DFT results

tetragonal BaWO₄, +2% biaxial strain in the (001) plane / r2SCAN / mean atomic volume 17.2 Å3/atom
SnTa₂O₆ [P4] / r2SCAN / mean atomic volume 14.1 Å3/atom [experiment: SnTa2O6 (Cc): volume = 12.85 Å³/atom (diffraction)]